DFT results

- Na2ZnGeS4 [I-4]: r2SCAN hydrogenic donor binding energy 90.1 meV, orbit radius of a donor electron in the hydrogenic model 10.0 Å, static dielectric constant for point-charge screening 8.2
- rhombohedral bismuth telluride: GFN1-xTB (tight binding) volume 30.3 Å³ per atom; vs expt.: volume = 33.95 Å³/atom (diffraction)
- NdZn (100) (Pm-3m)/WO3 (001) (P4/nmm) interface: r²SCAN+rVV10 (remark: this method failed a lab check: work of separation) work of separation per unit area 3.81 J m⁻²
- Y6P5As [C2/m]: r2SCAN shortest nearest-neighbor distance 2.825 Å
- MgK2O2 [Ibam]: r²SCAN shifted to the HSE06 gap E_onset (direct absorption, α = 1/μm) 4.72 eV, computed onset energy in excess of the band gap E_g 0.48 eV, E_onset (direct absorption, α = 10/μm) 5.42 eV, direct optical absorption coefficient α at λ = 589 nm 0.00 per μm, ideal solar conversion efficiency of a 0.5 micron thick PV cell without phonon-assisted absorption 0.0 %
- Fe2Sr3O4Cl2 [I4/mmm]: r²SCAN+U shifted to the HSE06 gap n(0) 2.00, optical dielectric constant 4.00, refractive index at a wavelength of 589 nm 2.07, Δn (long-wavelength limit) 0.098, refractive-index anisotropy at 589 nm 0.145, Abbe number (ν_d) 17
- weberite-type calcium pyroantimonate, start: r²SCAN, carriers: holes: G0W0@r²SCAN, with spin-orbit coupling where it matters, at 300 K G0W0 hole density-of-states effective mass 4.16 m₀
- Cu2SrO2 [I4_1/amd]: MACE-MPA-0 (machine-learned potential) volume 15.1 Å³ per atom
- NiAs-type SnIr: r2SCAN average on-site IFC (Ir) 167 N/m, average on-site IFC (Sn) 158 N/m
- Cs2SnTe4 [Pnma], 119Sn Mössbauer spectrum: r²SCAN+rVV10 isomer shift at Sn nuclei (CaSnO3 or SnO2 standard) 2.00 mm/s, quadrupole splitting (QS) at the Sn site 0.98 mm/s, V_zz(Sn) -10.9 ×10²¹ V/m², asymmetry parameter of the electric field gradient at Sn 0.73
- C6H4BO2Cl [C2/c]: r²SCAN+SOC valence-band spin splitting Δ_v 0.00 meV, valence-band linear Rashba/Dresselhaus spin-splitting coefficient 0.00 eV Å, conduction-band spin splitting 0.00 meV, CB spin-splitting coefficient α 0.00 eV Å
- Sn2AuSb [R-3m]: AM05 (remark: without LO-TO splitting) highest optical phonon frequency at Γ 116 cm⁻¹
- EuCl2 [Pnma], (100) surface, ending in Cl over Cl and 2 Eu: r²SCAN+rVV10 outward relaxation of surface Cl atoms relative to the slab center -0.27 Å
- Ir5Sc2B2P [P4/mbm]: r2SCAN wavelength at the reflectance minimum 710 nm, R at the reflectance dip 46 %
- dysprosium niobate (DyNbO4) [I4_1/a], point defect Mg_Dy: DD-RSH-CAM (remark: 4f levels left out) charge-state transition level (1+/2+) referenced to the VBM 1.62 eV, charge-state transition level (1+/2+) under the CBM 5.00 eV, charge-state transition level (1−/1+) referenced to the VBM 1.94 eV, charge-state transition level (1−/1+) under the CBM 4.68 eV
- C16H13ClO2S [P-1], point defect F_O, site 2i at 0.31 0.68 0.3: r²SCAN+rVV10 with HSE06 band edges zero-phonon energy for electron capture at a centre of charge 0 1.80 eV, lattice reorganization energy λ (e⁻ capture, initial q = 0) 1.35 eV, avg. phonon energy (e⁻ capture at q = 0) 47 meV, classical barrier for electron capture by multiphonon emission at a center of charge 0 0.04 eV
- AlCr3C [Pm-3m]: r2SCAN volume 12.3 Å³ per atom
- ThSn4 [P4/mmm], (112) surface: r2SCAN work function φ 4.01 eV
- Ni5Ge [Cmme]: r2SCAN elastic constant C44 115 GPa, elastic constant C55 54.7 GPa, elastic constant C66 120 GPa
- Zn2MgSr3 [P4/mmm]: r2SCAN ρ × λ (worst axis) 19.1 ×10⁻¹⁶ Ω m²
- CuBiSCl2 [Cmcm], holes: r²SCAN+SOC (remark: The undoped crystal's own electrons and holes change the coefficient by 10 μV/K or more up to 10¹⁹ per cm³ at 600 K and up to 10²⁰ at 900 K, and the second set's often at heavier doping and lower temperature too. Those values, of which some even have their sign reversed, hang on the gap, and on giving electrons and holes the same relaxation time. r2SCAN usually makes a gap too narrow. HSE06 gives these bands a gap of 1.26 eV) 300 K Seebeck coefficient when doped to 1e+18 carriers per cubic centimeter 670 μV K⁻¹, 300 K Seebeck coefficient when doped to 1e+19 carriers per cubic centimeter 473 μV K⁻¹, 300 K Seebeck coefficient when doped to 1e+20 carriers per cubic centimeter 280 μV K⁻¹, 300 K Seebeck coefficient when doped to 1e+21 carriers per cubic centimeter 113 μV K⁻¹
- YPbCsO3 [P2_1/m]: r²SCAN+rVV10 shifted to the HSE06 gap n(0) 2.04, optical dielectric constant 4.15, refractive index at a wavelength of 589 nm 2.10, Δn (long-wavelength limit) 0.109, refractive-index anisotropy at 589 nm 0.119, Abbe number (ν_d) 23
- PtCo3 [I4/mmm]: r2SCAN Co 3d contribution to N(E_F) in states per eV per Co atom 0.91, Pt 5d contribution to N(E_F) in states per eV per Pt atom 0.35
- SrCuV2O7 [Pnma]: r²SCAN+U ⟨μ_spin(Cu)⟩ including induced moments 1 μB